When C₁₆H₁₆NO₂Ru (P1̄, no. 2) is calculated with r²SCAN+rVV10, the Vzz(N) is -9.58 ×10²¹ V/m², the asymmetry parameter η of the N EFG tensor is 0.29, the absolute value of eQV_zz/h at the nitrogen nucleus is 4.74 MHz, the max. NQR freq. (N) is 3.90 MHz, the Vzz(Ru) is 10.9 ×10²¹ V/m² and the asymmetry parameter η of the Ru EFG tensor is 0.76.
When glassy Si₀.₅₈Sc₀.₁₉Y₀.₁₇Ti₀.₀₆O₁.₈₂ is calculated with r2SCAN (remark: a learned potential made the glass), the calculated band gap (tail states included) is 3.755 eV.
We ran r2SCAN on Ce₂SrN₃ (P6₃/mmc, no. 194) and found that its B0 is 117 GPa.
When delta-molybdenum mononitride (P6₃mc, no. 186) is calculated with revTPSS, the B0 is 355 GPa. Experimentally, it has a bulk modulus of 345 GPa (powder, synchrotron X-ray diffraction in a diamond anvil cell).
We ran r2SCAN on TiZr₂PbO₈ (I4̄2m, no. 121) and found that its net magnetization is 0.00 Bohr magnetons per atom.
When Mn₂MoB₄ (Immm, no. 71) is calculated with r2SCAN, the Vzz(Mo) is 4.24 ×10²¹ V/m², the asymmetry parameter η of the Mo EFG tensor is 0.02, the absolute value of eQV_zz/h at the molybdenum nucleus is 2.26 MHz, the max. NQR freq. (Mo) is 0.677 MHz, the Vzz(Mn) is -1.75 ×10²¹ V/m² and the asymmetry parameter η of the Mn EFG tensor is 0.23.
We ran r²SCAN on a learned potential's paths on lanthanum vacancy migration in orthorhombic lanthanum yttrium oxide (ion charge: 3, path: the easiest) and found that its diffusion barrier is 3.12 eV.
We ran r²SCAN+rVV10, against HSE06's band edges on the hydrogen interstitial (Hᵢ) in B₄As₃S₄ (P3̄, no. 147) and found that its donor ionization energy is 1.12 eV, its defect acceptor level above the valence band edge is 1.18 eV, its depth of the defect's deepest level from the nearer band edge is 0.92 eV and its formation energy of interstitial H⁺ with the Fermi level at the valence band maximum is 0.92 eV.
We ran HSE06 on CdBF₄Br (C2/m, no. 12) and found that its calculated VBM–CBM gap is 4.70 eV.
When the XPS Se 3d5/2 signal of ordered CdTe₀.₂₅Se₀.₇₅ (P4̄3m, no. 215) is calculated with HSE06, the core-level-to-VBM binding energy difference is 52.39 eV.
We ran r²SCAN with HSE06 band edges on molybdenum substituting for arsenic (MoAs) in titanium pyroarsenate (TiAs₂O₇) (C2/c, no. 15) (remark: further charges may be stable) and found that its (0/+1) level relative to the valence band maximum is 3.76 eV and its (0/+1) level's depth below the conduction band minimum is 0.82 eV.
When CoFeTi₂Sb₂ (R3m, no. 160) is calculated with r2SCAN, the B0 is 129 GPa.
We ran r²SCAN+rVV10 on I4/mmm WSi₂(101) on Pnma LaYO₃(001) and found that its closest atomic contact across the interface is 1.70 Å and its interface dipole potential is 2.90 eV.
We ran AM05 on Mg₃Se₂Te (Imm2, no. 44) and found that its hole effective mass mh* harmonically averaged over directions is 0.740 m_0, its Voigt–Reuss–Hill shear modulus is 14.52 GPa, its Young's modulus (Voigt–Reuss–Hill average) is 39.06 GPa, its Hill-averaged Poisson ratio is 0.345 and its longitudinal acoustic velocity (polycrystalline average) is 4.209 km s⁻¹.
When NbAl₃O₇ (Pnma, no. 62) is calculated with DD-r²SCANH, the calculated VBM–CBM gap is 5.36 eV.
We ran r2SCAN on CuMnZr₂ (P4/mmm, no. 123) and found that its minimum zirconium–copper bond distance d_min is 2.83 Å and its minimum zirconium–manganese bond distance d_min is 2.91 Å.